First-principles data

r2SCAN meta-GGA run on monoclinic Ca₂GaSi [P2₁/m] finished: unscreened plasma energy of free electrons = 2.60 eV, least unscreened plasma energy over polarisations = 1.72 eV, lowest plasmon = 13.03 eV, sunlight absorbed by an opaque piece = 58 %, daylight through a 10 nm film = 30 %, width of hyperbolic range = 0.11 eV
r2SCAN with HSE06 band edges run on cubic Li₃NbO₄ [I-43m], Mg on the Li site (Mg_Li) (remark: further charges may be stable) finished: transition level above valence band (+1/0) = 4.32 eV, transition level below conduction band (+1/0) = 1.20 eV
r2SCAN+rVV10 run on rhombohedral Cs₄TlBr₆ [R-3] finished: mean Bader basin volume (Cs) = 39.3 Å³, mean Bader basin volume (Tl) = 25.0 Å³, mean Bader basin volume (Br) = 42.5 Å³
N12 run on hexagonal URhSn [P-62m] finished: net magnetic moment = 0.72 μB/atom
r2SCAN meta-GGA run on Am(OH)3 [P63/m] finished: quadrupole coupling size (H) = 0.314 MHz, highest NQR line (H) = 0.236 MHz
SevenNet-l3i5 (machine-learned potential) run on Zr3ON [R-3] finished: shear modulus (Hill average) = 73.17 GPa, Young's modulus (Hill average) = 197.2 GPa, elastic constant C11 = 292.3 GPa, elastic constant C12 = 145.6 GPa, elastic constant C13 = 182.6 GPa, elastic constant C33 = 357.9 GPa
r2SCAN meta-GGA run on amorphous W70N30 (remark: a learned potential made the glass; this method failed its lab check) finished: total thermal conductivity (600 K) = 8.23 W/(m K)
r2SCAN meta-GGA run on BaIr2Ge2 [Fddd] finished: states at Fermi level with spin-orbit coupling = 0.44 per eV per atom
r2SCAN+rVV10 run on rhombohedral PdCoO₂(0001) on top of tetragonal Mo₂N(101) finished: shortest distance across = 2.39 Å
r2SCAN meta-GGA run on tetragonal MnFeAs [P4/nmm] finished: unscreened plasma energy of free electrons = 2.56 eV, least unscreened plasma energy over polarisations = 1.59 eV, lowest plasmon = 18.26 eV, sunlight absorbed by an opaque piece = 48 %, daylight through a 10 nm film = 24 %, width of hyperbolic range = 0.00 eV
r2SCAN+U run on (0 1 -2) triclinic Na₁₅W₄O₂₀ surface [P-1], on: anion finished: adsorption energy of H on an anion = -2.61 eV
r2SCAN with HSE06 band edges run on tetragonal Sr₆Al₇O₁₆F [I-42d], F interstitial (Fᵢ), at the allowed chemical potentials that minimize its formation energy (remark: further charges may be stable) finished: formation energy with Fermi level in mid gap = 0.58 eV
r2SCAN + spin-orbit coupling run on Ca2Ge [Pnma], electrons (remark: The undoped crystal's own electrons and holes change the coefficient by 10 μV/K or more up to 10¹⁸ per cm³ at 600 K and up to 10¹⁹ at 900 K, and the second set's often at heavier doping and lower temperature too. Those values hang on the gap, and on giving electrons and holes the same relaxation time. r2SCAN usually makes a gap too narrow. HSE06 gives these bands a gap of 0.74 eV) finished: highest power factor over relaxation time (with a coefficient of at least 100 microvolt per K, 300 K) = 3.5 ×10¹⁰ W/(m K² s), highest power factor over relaxation time (with a coefficient of at least 100 microvolt per K, 600 K) = 26 ×10¹⁰ W/(m K² s)
r2SCAN with HSE06 band edges run on chalcopyrite GaAlP₂, H interstitial (Hᵢ) finished: zero phonon line (electron capture at charge 0) = 1.55 eV, relaxation energy (electron capture at charge 0) = 0.79 eV, mean phonon energy (electron capture at charge 0) = 61 meV, lower bound on the Huang Rhys factor (electron capture at charge 0) = 13.1, classical barrier to nonradiative capture (electron capture at charge 0) = 0.18 eV, emission peak if radiative (electron capture at charge 0) = 0.76 eV
r2SCAN meta-GGA run on orthorhombic NaBiS₂ [Fdd2] finished: density = 5.10 g/cm³, energy above competing phases = 17 meV/atom, cohesive energy = 3.18 eV/atom
r2SCAN meta-GGA run on monoclinic Sr₃PtGe₃ [C2/m] finished: plasma frequency = 2.86 eV, rms Fermi velocity = 4.87 ×10⁵ m/s, resistivity times mean free path = 31.7 ×10⁻¹⁶ Ω m², lowest plasma frequency = 1.63 eV, highest plasma frequency = 3.75 eV, resistivity times mean free path along best axis = 19.0 ×10⁻¹⁶ Ω m²
HSE06 hybrid DFT run on tetragonal CuAgZnSiTe₄ [I-4] finished: highest zone-centre vibration of the computed cell = 356.7 cm⁻¹, energy of mixing from Cu2ZnSiTe4 and Ag2ZnSiTe4 in the I-42m structure = 4.642 meV/atom
r2SCAN+rVV10 run on tetragonal BaGa₂Po₄ [I422] finished: states at Fermi level with spin-orbit coupling = 0.05 per eV per atom
r2SCAN+rVV10 run on MgCo6GaC2 [Fm-3m] finished: density of states within about 0.4 eV of the Fermi level = 0.617 states/eV per atom, spin polarisation near the Fermi level = -14.69 %, largest spin moment on one atom = 1.022 μB
r2SCAN meta-GGA run on tetragonal Pd₅TlS [P4/mmm] finished: formation energy = -0.27 eV/atom
DFT (PBEsol) run on rhombohedral Sr₂SSe [R-3m] finished: density = 4.226 g/cm³, mean distance to the nearest neighbour = 3.024 Å, lattice constant a = 4.299 Å, lattice constant c = 21.09 Å, mean distance from the Sr site to its 6 nearest neighbours = 3.041 Å
r2SCAN meta-GGA run on tetragonal MgGaN [P4/nmm], 600 K finished: median free path (heat carriers) = 6.1 nm, median speed (heat carriers) = 3.2 km/s, median lifetime (heat carriers) = 2.0 ps
HSE06 hybrid DFT run on wurtz-stannite Li₂CdGeO₄ finished: volume = 11.7 Å³/atom; vs experiment: volume = 11.65 Å³/atom (diffraction)
DFT (PBEsol) run on FeCo5 [P4/mmm], (110) surface, 10.4 Å film finished: work function = 4.76 eV
r2SCAN+rVV10 run on Ni(111) on SrMoO4(001) (scheelite structure) (remark: this method failed a lab check: a work of adhesion's change between two substrates) finished: work of separation = 0.80 J/m², work of adhesion (at most twice the metal's surface energy) = 0.80 J/m², contact angle = 132 degrees
r2SCAN+rVV10 run on trigonal NaMgTeI [P3m1] finished: mean Bader basin volume (Na) = 10.1 Å³, mean Bader basin volume (Mg) = 7.5 Å³, mean Bader basin volume (Te) = 58.3 Å³, mean Bader basin volume (I) = 56.4 Å³
HSE12 run on monoclinic AgCuZnSnSe₄ [C2], ordered C2 structure finished: calculated band gap = 1.30 eV; vs experiment: AgCuZnSnSe4 (alloy, I-4): band gap = 1.12 eV (film)
r2SCAN meta-GGA run on monoclinic Sr₂LaNi₄Ga₂ [C2/m] finished: mean Bader basin volume (Sr) = 20.0 Å³, mean Bader basin volume (La) = 24.4 Å³, mean Bader basin volume (Ni) = 19.7 Å³, mean Bader basin volume (Ga) = 20.9 Å³
r2SCAN+rVV10 run on trigonal Y₂SbBr₂ [P-3m1] finished: calculated band gap = 0.00 eV
r2SCAN + spin-orbit coupling run on orthorhombic CaZn₃O₄ [Amm2], electrons in the conduction band finished: Seebeck coefficient at 900 K (doping 1e+18 per cm³) = -467 μV/K, Seebeck coefficient at 900 K (doping 1e+19 per cm³) = -273 μV/K, Seebeck coefficient at 900 K (doping 1e+20 per cm³) = -109 μV/K
r2SCAN meta-GGA run on orthorhombic NdNiAl₄ [Cmcm] finished: field gradient Vzz (Ni) = 1.55 ×10²¹ V/m², field gradient's asymmetry (Ni) = 0.94, quadrupole coupling size (Ni) = 6.06 MHz, highest NQR line (Ni) = 3.44 MHz
r2SCAN with HSE06 band edges run on ZnInGaO4 [R3m], Rh on In's site finished: unpaired electrons (charge +2) = 2, unpaired electrons (charge +1) = 1, unpaired electrons (charge 0) = 0.00